ScRhAu$_2$(111) surface (P4/mmm), outermost layer ScRhAu$_2$, subsurface ScRhAu$_2$ / r²SCAN / surface energy γ 1.40 J/m2
Ca$_3$SnO (100) (Pm$\bar{3}$m) contacted by MoP (10$\bar{1}$0) (P$\bar{6}$m2) / r2SCAN+rVV10 with HSE06 band edges (remark: this method failed a lab check: a barrier's change between two metals on one substrate) / electron Schottky barrier 0.749 eV / hole Schottky barrier -0.509 eV
Zr3CuAl3Si2 (P-62m), (10-10) surface, 5.8 Å film / HSE / vacuum work function 3.37 eV
Mn$_3$Ga$_2$Al$_2$ (Cmmm), double counting: fixed, bands: r2scan, kelvin: 600 / r2SCAN+DMFT at 600 K with a fixed double counting / percentage of magnetic-ion-derived states at the poorer edge of the DMFT gap E$_g$, reported as 0 if E$_g$ is zero or set by a wide band 0.00 %
Cs2CeW3O12 (R-3m) / r²SCAN / E_above_hull 49 meV per atom / cohesion energy 6.09 eV/atom / density 6.39 g/cm3 / energy of formation including the spin-orbit interaction -2.565 eV/atom
PdCu3Ga3 (P63/m) / r²SCAN / mean atoms-in-molecules (AIM) basin volume for Pd 17.5 Å³ / mean atoms-in-molecules (AIM) basin volume for Cu 12.0 Å³ / mean atoms-in-molecules (AIM) basin volume for Ga 13.6 Å³
W$_4$Cr (I4/m) / r²SCAN / mean atoms-in-molecules (AIM) basin volume for W 16.1 Å³ / mean atoms-in-molecules (AIM) basin volume for Cr 11.1 Å³
Li$_6$Fe$_5$CoAs$_6$ (C222), double counting: fixed, bands: r2scan, kelvin: 600 / r2SCAN+DMFT at 600 K with a fixed double counting / percentage of magnetic-ion-derived states at the poorer edge of the DMFT gap E$_g$, reported as 0 if E$_g$ is zero or set by a wide band 0.00 %
CuGaTeSe (I2$_1$2$_1$2$_1$) / r2SCAN with spin–orbit coupling (remark: The undoped crystal's own electrons and holes change the coefficient by 10 μV/K or more up to 10¹⁸ per cm³ at 600 K and up to 10¹⁹ at 900 K, and the second set's often at heavier doping and lower temperature too. Those values, of which some even have their sign reversed, hang on the gap, and on giving electrons and holes the same relaxation time. r2SCAN usually makes a gap too narrow. HSE06 gives these bands a gap of 1.09 eV) / Seebeck tensor component S$_{cc}$ at 300 K without doping -587 uV/K / Seebeck tensor component S$_{cc}$ at 600 K without doping -284 uV/K / Seebeck tensor component S$_{cc}$ at 900 K without doping -194 uV/K
AgCuCdSiTe$_4$ (I$\bar{4}$), positive charge carriers (holes) / r2SCAN with spin–orbit coupling (remark: The undoped crystal's own electrons and holes change the coefficient by 10 μV/K or more up to 10¹⁸ per cm³ at 600 K and up to 10¹⁹ at 900 K, and the second set's often at heavier doping and lower temperature too. Those values, of which some even have their sign reversed, hang on the gap, and on giving electrons and holes the same relaxation time. r2SCAN usually makes a gap too narrow. HSE06 gives these bands a gap of 0.96 eV) / Seebeck coefficient at 900 K and a carrier concentration of 1e+18 cm⁻³ -45 uV/K / Seebeck coefficient at 900 K and a carrier concentration of 1e+19 cm⁻³ 371 uV/K / Seebeck coefficient at 900 K and a carrier concentration of 1e+20 cm⁻³ 238 uV/K / Seebeck coefficient at 900 K and a carrier concentration of 1e+21 cm⁻³ 108 uV/K
TaTi$_3$C$_4$ (Pm$\bar{3}$m), $\mathrm{V_{C}}$ (q = 0) defect (next to 6 Ti), 32-atom supercell, elemental reference states / GGA-PBEsol (remark: doubtful) / formation enthalpy 0.63 eV
ZrSiS (P4/nmm) / r²SCAN / a 3.544 Å / unit-cell edge length c 8.176 Å / density 4.897 g/cm3 / average nearest-neighbour interatomic distance 2.610 Å / average distance from S to its 5 nearest neighbors 2.710 Å [observed: a = 3.544, c = 8.055 Å (tetragonal layered, powder XRD), density 4.91 g/cm³ (tetragonal, directly measured density)]